Experimental results

[measured] Th3P4 (Th3P4 type, I-43d, Z = 4): volume of the unit cell = 647.2 Å³, or 23.11 Å³ per atom
[measured] CuTb3SnSe7 (hexagonal, P63, Z = 2): volume of the unit cell = 572.2 Å³, or 23.84 Å³ per atom
[measured] ScCuO2 (P63/mmc, 8 atoms per cell, 290 K, diffraction): volume of the unit cell = 101.9 Å³, or 12.74 Å³ per atom
[measured] CuCSN (P63mc, 8 atoms per cell): volume of the unit cell = 140.4 Å³, or 17.55 Å³ per atom